TiAl3-type NbGa₃, +1.6% uniaxial strain along [001]; r2SCAN+rVV10; average volume per atom 15.8 A^3/atom [expt.: unstrained NbGa3 (I4/mmm): volume 15.65 Å³/atom (293 K, diffraction)]
Mo₃FeNi₂N (molybdenum iron nickel nitride) (#227); DFT-r2SCAN; average volume per atom 12.0 A^3/atom
ZrPd2Al3 (P6/mmm); DFT-r2SCAN; average volume per atom 16.4 A^3/atom
M-type LuTaO₄; DFT-HSE06; average volume per atom 11.9 A^3/atom [expt.: LuTaO4 (P2/c): volume 11.92 Å³/atom (diffraction)]